Computed values

GGA-PBEsol gives CsSbSTe (R3m) a lowest zone-centre optic mode frequency (negative when imaginary) of 41.94 cm-1, an orientationally averaged electronic relative permittivity ε_r,∞ of 11.01 and a long-wavelength index of refraction (isotropic average) of 3.318.
HSE06 hybrid DFT predicts that VMoIrSi (F-43m) has a calculated band gap E_g of 0.00 eV.
r2SCAN meta-GGA predicts that KAgBeF5 (C2/c) has a magnetic transition temperature from mean-field theory (MFT) of 294 K, a Weiss temperature of -318 K, a bandwidth of the spin-wave dispersion of 146 meV and a maximum magnon velocity of 83 km s⁻¹.
r2SCAN meta-GGA predicts that V6AuSn (Pm-3) has an orbital-resolved DOS at E_F for V 3d (eV⁻¹ per V atom) of 1.20, an orbital-resolved DOS at E_F for Au 5d (eV⁻¹ per Au atom) of 0.20, an orbital-resolved DOS at E_F for Sn 5s (eV⁻¹ per Sn atom) of 0.016 and an orbital-resolved DOS at E_F for Sn 5p (eV⁻¹ per Sn atom) of 0.25.
r2SCAN and HSE06 predicts that potassium ozonide (KO3) (I4/mcm) has a maximum polar-mode LO frequency ω_LO of 1079 cm-1.
HSE12s gives the (010) surface of Zr8N2O (C2/m) (7.6 Å film) a near-Fermi-level density of states (DOS, window half-width ≈ 0.2 eV) of 0.551 states/eV per atom.
HSE06 hybrid DFT predicts that BiScTe3 (R3m) has a high-frequency dielectric constant of 13.8, a refractive index of 3.72, a birefringence magnitude of 0.502, a reflectivity below the band gap of 0.332 and an electronic polarizability volume of 31.2 Å³ per formula unit.
r2SCAN+U predicts that TlBaSrYCu2O7 (Pm) has a zz component of the Tl electric-field-gradient tensor in its principal axis system of -42.3 ×10²¹ V/m², a Tl quadrupolar asymmetry parameter η_Q of 0.57, a zz component of the Ba electric-field-gradient tensor in its principal axis system of -3.32 ×10²¹ V/m², a Ba quadrupolar asymmetry parameter η_Q of 0.23, a Ba quadrupolar coupling constant C_Q (absolute value) of 18.9 MHz and a highest ν_NQR(Ba) of 9.55 MHz.
r2SCAN+rVV10 predicts that Y6Bi3SbSe2 (C2/m) has an E_form of -1.48 eV atom⁻¹.
r2SCAN meta-GGA gives CaBi2PdO6 (R3) (at 300 K) a frequency at 50% cumulative lattice thermal conductivity for 100 nm grains of 50 cm-1 and a frequency at 90% cumulative lattice thermal conductivity for 100 nm grains of 198 cm-1.
HSE06 hybrid DFT gives RbNaTlF3 (P21/m) a calculated band gap E_g of 3.84 eV.
r2SCAN meta-GGA gives double perovskite barium indium niobate an α_e of 4.47, an electron polaron binding energy of 312 meV, a hole Fröhlich coupling constant of 3.93, a hole-polaron binding energy E_b of 272 meV and an average LO phonon energy of 65 meV.
r2SCAN with HSE06 band edges gives the point defect Al_Sn in Mg6SnO8 (Fm-3m) (remark: further charges may be stable; The perfect crystal gains by a distortion that a defect or a carrier set off in another calculation, so it is probably unstable at 0 K, and these numbers are for the undistorted form) a 0–0 transition energy for electron capture starting from charge state 0 of 3.91 eV, a relaxation energy for electron capture in charge state 0 of 1.56 eV, an average phonon energy for electron capture in charge state 0 of 62 meV, a S (Huang–Rhys, lower bound) for e⁻ capture at q = 0 of 25.3, a classical electron capture barrier for charge state 0 of 0.88 eV and a peak photon energy emitted if electron capture by the 0 charge state is radiative of 2.35 eV.
r2SCAN meta-GGA gives the (001) facet of Sr2Mn2CuAs2O2 (I-4m2) a surface energy per unit area of 1.08 J/m2.
GGA-PBEsol gives AlTeS (P21/c) (+1.5% shear strain between [010] and [001]) an E_strained − E_unstrained of 1.547 meV atom⁻¹ and a shear component of the stress tensor of 1.353 GPa.
HSE06 hybrid DFT predicts that Y6WO12 (R-3) has a calculated band gap E_g of 4.56 eV.
r2SCAN+rVV10 predicts that C14H20N6O8S2Zn (P-1) has a ⟨q_Bader⟩(Zn) of 1.41 e, a ⟨q_Bader⟩(C) of 0.43 e, a ⟨q_Bader⟩(O) of -1.23 e, a ⟨q_Bader⟩(N) of -0.97 e, a ⟨q_Bader⟩(H) of 0.41 e and a ⟨q_Bader⟩(S) of -0.02 e.
r2SCAN meta-GGA predicts that La2Ni4Si3P (P4mm) has an E_form of -0.86 eV atom⁻¹.
r2SCAN+U gives MnPaNpO6 (C2/c) a cell volume per atom of 14.6 Å^3/atom.
r2SCAN+rVV10 predicts that RbGaAl2Cl8 (R-3) has a hole effective mass in the ab plane of 4.6 m₀.
r2SCAN meta-GGA predicts that TiV3W2 (P-3m1) has a volume-normalized absorption cross section of a small nanosphere in water (400–700 nm) of 9.4 μm²/μm³ and a volume-normalized absorption cross section of a small nanosphere in water (700–1350 nm) of 2.8 μm²/μm³.
r2SCAN meta-GGA predicts that Ba2RhPt3Ga4 (P-4m2) has a stiffness coefficient c11 of 136 GPa, a stiffness coefficient c12 of 76.8 GPa, a stiffness coefficient c13 of 73.1 GPa, a stiffness coefficient c33 of 109 GPa, a stiffness coefficient c44 of 42.1 GPa and a stiffness coefficient c66 of 27.8 GPa.
GGA-PBEsol gives Zr2Co (I4/mcm) a cell volume per atom of 17.6 Å^3/atom. When it is measured, the volume is 18.62 Å³/atom (diffraction).
LDA (VWN) gives hawleyite (cadmium(II) sulfide) (+1.5% shear strain between [110] and [001]) a hole effective mass (harmonic mean over directions) of 0.237 m₀. In the lab, unstrained CdS (phase not stated) shows a hole mass of 0.8 m_e (weighted average).
r2SCAN+U+rVV10 shifted to the HSE06 gap gives Tl2MnFeCl6 (C2/m) an optical absorption edge at 1 μm⁻¹ (direct transitions only) of 4.43 eV, a calculated absorption onset relative to the band gap of 0.96 eV, an optical absorption edge at 10 μm⁻¹ (direct transitions only) of 4.74 eV, an absorption coefficient at 589 nm from direct transitions of 0.00 per μm and a theoretical maximum power conversion efficiency of a 0.5 μm thick solar cell from direct absorption of 0.0 %.
r2SCAN+rVV10 gives the (11-1) facet of KTlGa2Te3 (P2/m) a surface energy per unit area of 0.36 J/m2.
r2SCAN meta-GGA predicts that Cu6Zn5 (Immm) has an E_form of -0.02 eV atom⁻¹.
GGA-PBEsol predicts that Sr2MgTeO6 (C2/m) has an orientationally averaged electronic relative permittivity ε_r,∞ of 3.796 and a long-wavelength index of refraction (isotropic average) of 1.948.
r2SCAN+rVV10 gives RbLi2AcBr6 (R-3) a m_e* (DOS) of 0.45 m₀, an effective conduction band density of states (300 K) of 7.5e+18 per cm³, a CB1–CB2 separation of 0.60 eV, a hole effective mass of 4.9 m₀, an effective hole mass for density of states calculations of 8.9 m₀ and a 300 K effective density of valence-band states N_V of 6.7e+20 per cm³.
r2SCAN meta-GGA gives LiCaFeN2 (C2/m) a calculated E_g (direct) of 0.91 eV.
r2SCAN meta-GGA predicts that Cu2GaAlO4 (P-3m1) (at 300 K) has a grain-interior phonon thermal conductivity parallel to a at 100 nm grain size of 17 W/(m K), a lattice thermal conductivity κ_L of an individual 100 nm crystallite along the b axis of 17 W/(m K) and a lattice thermal conductivity κ_L of an individual 100 nm crystallite along the c axis of 18 W/(m K).
r2SCAN meta-GGA gives ZrCrSi (P4/nmm) a ħω_p of 3.29 eV, an rms Fermi velocity ⟨v_F²⟩^(1/2) of 4.34 ×10⁵ m/s, a bulk resistivity × electron mean free path of 20.4 ×10⁻¹⁶ Ω m², a minimum plasma frequency of 1.86 eV, a maximum plasma frequency of 3.81 eV and a resistivity–mean free path product along the best axis of 15.5 ×10⁻¹⁶ Ω m².